DFT results

With r2SCAN+rVV10, we obtain for Sr2SnI6 (space group C2/m) a volume of 44 Å³/atom.
With r²SCAN, we obtain for LaNiSb (space group P6_3/mmc) a volume of 24 Å³/atom.
Calculations on AuPS2 (space group Cm) with r2SCAN+rVV10 yield a volume of 22 Å³/atom.
Calculations on Mg3HfZrTiN6 (space group C2) with PBEsol yield a volume of 11 Å³/atom.
With r2SCAN+U+rVV10, we obtain for Tl23Cu8TcBr48 (space group P-1) a volume of 29 Å³/atom.
With r²SCAN, we obtain for YAgIn (space group P6_3/mmc) a volume of 23 Å³/atom.
Calculations on C6H8N2O (space group P21/c) with r2SCAN+rVV10 yield a volume of 9 Å³/atom. In experiments on C6H8N2O (P21/c), the volume is 9.62 Å³/atom (293 K, diffraction).
Calculations on C14H32Gd2O28 (space group P-1) with r2SCAN+rVV10 yield a volume of 9 Å³/atom.
With r²SCAN, we obtain for Mg8Ag6Sn (space group R-3) a volume of 21 Å³/atom.
Calculations on Ti6AlGa2N3 (space group C2/m) (C2/m order with 67% unlike pairs) with PBEsol yield a volume of 13 Å³/atom.
With r2SCAN+rVV10, we obtain for BaSrSbI (space group R3m) a volume of 43 Å³/atom.
Calculations on LuAlO3 (space group I4/mcm) with r²SCAN yield a volume of 10 Å³/atom.
With PBEsol, we obtain for NbCo4Mo5 (space group P4/mmm) (remark: doubtful: the cells may be in different spin or electronic states, so their differences needn't come from the stated change) a volume of 13 Å³/atom.
Calculations on PdPtBi (space group C2/m) with r²SCAN yield a volume of 20 Å³/atom.
Calculations on Mg5Re2N8 (space group Pm) with r²SCAN yield a volume of 14 Å³/atom.
Calculations on Ba2UVS6 (space group Fm-3m) with r²SCAN yield a volume of 25 Å³/atom.
With r²SCAN, we obtain for NbVW (space group Imma) a volume of 16 Å³/atom.
With r2SCAN+rVV10, we obtain for K2CdZrSe4 (space group P2/m) a volume of 27 Å³/atom.
Calculations on Co2TaTe2 (space group Pnma) with r2SCAN+rVV10 yield a volume of 20 Å³/atom.
Calculations on Sc2ZrO4 (space group Cmcm) with r²SCAN yield a volume of 11 Å³/atom.
With r²SCAN, we obtain for Cu2Ge2WSe4S4 (space group P-42m) a volume of 25 Å³/atom.
Calculations on Er2Zn(SO4)2(TeO3)2 (space group P-1) with r²SCAN yield a volume of 13 Å³/atom.
With r2SCAN+rVV10, we obtain for Cs6PoCl4 (space group Cmcm) a volume of 45 Å³/atom.
Calculations on Mg2Hg4Se5S (space group Cm) (-0.75% biaxial strain in the (100) plane) with r2SCAN+D4 yield a volume of 27 Å³/atom.